TaN (P-62m) by a learned potential, at 300 K with vibrations, on a structure that the potential relaxed and DFT didn't → V(300 K) from an ML potential including phonons 11.36 Å³/atom; vs observed: volume 11.34 Å³/atom (diffraction)
Zr5Ir3H (P63/mcm) by a learned potential, at 300 K with vibrations, on a structure that the potential relaxed and DFT didn't → V(300 K) from an ML potential including phonons 17.09 Å³/atom